Crystal, Space group, System, Theory, Result, observed
Sr2V2O7, P-1, -, r2SCAN, volume 14.3 Å³/atom, Sr2V2O7 (P41): volume = 14.50 Å³/atom (diffraction)
Sc3Mg3PtAu2, P-62m, -, r2SCAN, unscreened plasma energy of free electrons 3.54 eV; least unscreened plasma energy over polarisations 2.60 eV; lowest plasmon 4.29 eV; width of clear window above plasmon 0.00 eV; plasmonic quality −ε1/ε2 at 633 nm 0.58; sunlight absorbed by an opaque piece 38 %, -
Mg2TeSe, P3m1, native Se interstitial (Se(i)), r2SCAN+rVV10 with HSE06 band edges, zero phonon line (electron capture at charge -1) 1.49 eV; relaxation energy (electron capture at charge -1) 0.91 eV; mean phonon energy (electron capture at charge -1) 27 meV; lower bound on the Huang Rhys factor (electron capture at charge -1) 33.3; classical barrier to nonradiative capture (electron capture at charge -1) 0.09 eV; emission peak if radiative (electron capture at charge -1) 0.58 eV, -
CsRbNpCl6, P-31c, -, r2SCAN+U, field gradient Vzz (Cs) 3.65 ×10²¹ V/m²; field gradient's asymmetry (Cs) 0.00; quadrupole coupling size (Cs) 0.303 MHz; highest NQR line (Cs) 0.065 MHz; field gradient Vzz (Rb) 3.55 ×10²¹ V/m²; field gradient's asymmetry (Rb) 0.00, -